First-principles data

At the rev-vdW-DF2 level, ordered Sn0.5Ge0.5O [P4/nmm, tetragonal] shows a lattice constant a of 3.730 Å and a lattice constant c of 9.224 Å.
At the PBE level, TiSiC2 [P-4m2] shows a lowest optical phonon at the zone centre (negative if imaginary) of 265.7 cm⁻¹.
At the HSE06 level, LiSb3O4I2 [P1] shows a calculated least direct gap of 3.00 eV.
At the HSE06 level, LiSr2CuH6 [Fm-3m, cubic] shows a calculated band gap of 1.29 eV.
According to r2SCAN, Bi12SiO20 [I23] has a hole mass in the heaviest direction of 1.67 mₑ, a holes' distance to the next band at their edge of 0.01 eV, an electrons' least distance to the next band, among the states near their edge of 0.00 eV, a holes' least distance to the next band, among the states near their edge of 0.00 eV, a distance from the electrons' edge to the other spin's of 0.00 eV and a distance from the holes' edge to the other spin's of 0.00 eV.
At the r2SCAN, from the optical spectrum level, Sr2InN [Cmcm, orthorhombic] shows a plasma energy of the free electrons of 2.57 eV.
According to r2SCAN, BaAg3(PO4)2 [C2/m, monoclinic] has a density of 5.68 g/cm³, an energy above competing phases of 44 meV/atom and a cohesive energy of 4.72 eV/atom.
At the r2SCAN level, KCoO2 [P4/nmm, tetragonal] shows a net moment of 0.00 μB per atom.
At the evGW0 from PBE level, dipotassium peroxide (K2O2) [Immm, orthorhombic] shows a least direct gap by evGW0 of 5.67 eV.
At the r2SCAN level, alpha-SnO [P4/nmm] shows a calculated Kane energy of the transition across the least direct gap of 1.49 eV.
According to HSE06, LiUTe2 [R-3m, rhombohedral] has a volume of 30.4 Å³ per atom.
According to r2SCAN+rVV10, CaPb(CO3)2 [R-3, rhombohedral] has a density of 4.61 g/cm³, an energy above competing phases of 19 meV/atom and a cohesive energy of 5.77 eV/atom.
According to PBEsol, AgGaSn [R3m, rhombohedral] has an elastic constant C44 of 12.28 GPa.
At the r2SCAN level, K2TlClF4 [P4/mmm] shows an energy of formation of -2.35 eV per atom.
At the r2SCAN, averaged at 300 K level, NaTlSe [P4/nmm, tetragonal] shows a mean hole mass of 0.82 mₑ.
At the r2SCAN level, TaBO4 [I41/amd] shows a calculated least direct gap of 4.07 eV.
At the LDA level, sodium indate (NaInO2) [R-3m, rhombohedral] shows a volume of 12.0 Å³ per atom.
At the r2SCAN+rVV10 level, MgAgAs-type LuNiSb shows a volume of 19.8 Å³ per atom. In experiments on it, the volume is 20.04 Å³/atom (diffraction).
According to r2SCAN, Ca4EuO5 [I4/m, tetragonal] has a density of 4.54 g/cm³, an energy above competing phases of 33 meV/atom, a cohesive energy of 5.62 eV/atom and a states at Fermi level of 0.16 per eV per atom.
According to r2SCAN, calcium digermanide (CaGe2) [I4/mmm, tetragonal] has a density of states within about 0.2 eV of the Fermi level of 0.446 states/eV per atom and a mean Fermi velocity of 5.932 10⁵ m/s.
At the HSE06 level, lanthanum mononitride (LaN) [Cmcm, orthorhombic] shows a calculated least direct gap of 1.48 eV.
According to r2SCAN, Hf2SiO6 [I4_1/a, tetragonal] has a volume of 10.3 Å³ per atom.
According to r2SCAN, Al6Si4Sb [R-3c, rhombohedral] has a net moment of 0.00 μB per atom.
At the PBEsol level, Li8Te3O [Pm-3m, cubic] shows a mean electron mass of 0.38 electron masses.
According to PBEsol, TaHf2N3 [P-6m2, hexagonal] (fixed TaNb2N3 cell) has a resistivity times mean free path, ρλ (along c) of 20.13 10⁻¹⁶ Ω m².
According to r2SCAN, BaAg2PbSe4 [I222, orthorhombic] has a net moment of 0.00 μB per atom.
At the r2SCAN, harmonic level, Sr2PdTiO6 [C2/m] shows a lowest optical phonon at Γ (negative if imaginary) by r2SCAN of 48 cm⁻¹, a highest phonon at Γ without the LO shift by r2SCAN of 783 cm⁻¹, a lowest phonon among the waves that double the cell (negative if imaginary) by r2SCAN of -32 cm⁻¹, a most imaginary phonon (negative, or 0 if there is none) by r2SCAN of -32 cm⁻¹ and a top of the phonon spectrum by r2SCAN of 809 cm⁻¹.
At the BEEF-vdW level, Ca3InAs3 [Pnma] shows a calculated band gap of 0.76 eV.
According to r2SCAN+rVV10, YScS3 [R3c, rhombohedral] has a density of 3.34 g/cm³ and a cohesive energy of 5.84 eV/atom. Experiment gives YScS3 (orthorhombic, Pna21) a density of 3.63 g/cm³ (single crystal, X-ray density).
According to r2SCAN, CdIn2S4 [Fd-3m] has a volume of 23.2 Å³ per atom. As measured, it has a volume of 22.48 Å³/atom (diffraction).
At the PBEsol, at 300 K with vibrations level, Y3Ru [Pnma, orthorhombic] shows a volume at 300 K with vibrations by PBEsol of 25.92 Å³ per atom.
At the PBE+D3(BJ) level, a nanosheet of zirconium triselenide (ZrSe3) [P2_1/m, monoclinic] (2-layer slab) shows a cleavage energy of 0.45 J/m².